Calculated properties

| Crystal | Symmetry | Method | Result | observed |
|---|---|---|---|---|
| Cs2Cr4O13 | P21/c | DFT-r2SCAN | V/N 18.1 Å3/atom | volume 18.00 Å³/atom (293 K, diffraction) |
| Cc Cu2GeS3(010) on Fd-3m La2Zr2O7(110) | - | r2SCAN+rVV10 with HSE06 band edges | VBO (Cu2GeS3 − La2Zr2O7) 2.20 eV; CBO (Cu2GeS3 − La2Zr2O7) -2.12 eV | - |